compound, symmetry, system, method, remark, result
ZnLi2GeO4, "Pmn2_1, No. 31", hole carriers, HSE06 with spin–orbit coupling, -, highest power factor over relaxation time (300 K) 18 ×10¹⁰ W/(m K² s); highest power factor over relaxation time (600 K) 31 ×10¹⁰ W/(m K² s); highest power factor over relaxation time (900 K) 32 ×10¹⁰ W/(m K² s)
Rh2TeO6, "P4_2/mnm, No. 136", -, DFT-HSE06, -, calculated least direct gap 1.71 eV; calculated band gap with spin-orbit coupling 1.50 eV
Nb2Cr, I4/mcm, -, r²SCAN+SOC, -, density of states within about 0.2 eV of the Fermi level 1.173 states/eV per atom
AuMn4C2As, "P-6m2, No. 187", -, DFT-r2SCAN, -, elastic constant (C11) 271 GPa; elastic constant (C12) 104 GPa; elastic constant (C13) 117 GPa; elastic constant (C33) 271 GPa; elastic constant (C44) 87.7 GPa
intermetallic ScHf2Rh5, "Pbam, No. 55", -, DFT-r2SCAN, -, mean Bader charge (Sc) 1.56 e; mean Bader charge (Hf) 1.71 e; mean Bader charge (Rh) -0.99 e
ordered Mg1.25Cd0.75HfO4, "Pm, No. 6", -, "a hybrid's calculation of manganese's light (HSE06 ΔSCF on r²SCAN+U's structure, scaled to measurement)", -, energy of Mn²⁺'s emission 2.06 eV
intermetallic TaRhAu2, "Pmma, No. 51", -, DFT-r2SCAN, -, shear modulus 44.7 GPa; Young's modulus 124 GPa; Poisson ratio 0.39; density 16.8 g/cm³; hydrostatic bulk modulus 182 GPa; universal anisotropy index 0.88
γ′-Cu3Al(100)/trigonal lanthanum oxide (0001) interface, -, -, r²SCAN+rVV10, -, shortest distance across 1.83 Å; interface dipole 1.81 eV
barium palladium phosphide BaPd2P2, "P4/mmm, No. 123", -, DFT-r2SCAN, -, resistivity rise at 300 K 0.37 % per K; resistivity at 77 K 2.8 μΩ cm; resistivity of 8nm wire along best of three axes at 300 K 28 μΩ cm; current weighted mean free path at 300 K 13 nm; Drude lifetime at 300 K 14 fs; electronic thermal conductivity by Wiedemann Franz at 300 K 42 W/(m K)
1T-ZrSe2, "P-3m1, No. 164", "substitutional niobium on the zirconium site, growth conditions giving the lowest defect formation energy", r²SCAN+rVV10 with HSE06 band edges, -, formation energy with Fermi level in mid gap 0.63 eV
amorphous Sn0.45Si0.29Ga0.26O1.87, -, -, r²SCAN+rVV10, a learned potential made the glass; this method failed its lab check; its conductivities tend to be low, Allen-Feldman thermal conductivity at 300 K 0.649 W/(m K); thermal diffusivity at 300 K 0.294 mm²/s
scandium selenide Sc2Se3, "R-3c, No. 167", (0001)-oriented surface, DFT-r2SCAN, -, surface ionization energy 6.8 eV
ordered PbCaI0.5Br3.5, "Cm, No. 8", -, rev-vdW-DF2, -, hole mass (harmonic mean over directions) 0.714 m_e
orthorhombic CaKF3, "Pnma, No. 62", -, DFT-r2SCAN, -, highest phonon frequency 487 cm-1; highest longitudinal phonon frequency at gamma 487 cm-1; mean phonon frequency 209 cm-1; Debye temperature of the mean phonon frequency 401 K; widest phonon gap 24 cm-1; zero point energy 38.8 meV/atom
intermetallic MoRu2, "P6_3/mmc, No. 194", -, DFT-r2SCAN, -, colour CIELAB (L*) 87; colour CIELAB (a*) 0.00; colour CIELAB (b*) 2; colour CIELAB (C*) 2
ordered HfGa0.5Al0.5, "P2_1/m, No. 11", -, DFT-r2SCAN, -, states at the Fermi level per eV per atom of its element (Hf 5d) 0.81; states at the Fermi level per eV per atom of its element (Ga 4s) 0.016; states at the Fermi level per eV per atom of its element (Ga 4p) 0.15; states at the Fermi level per eV per atom of its element (Al 3p) 0.19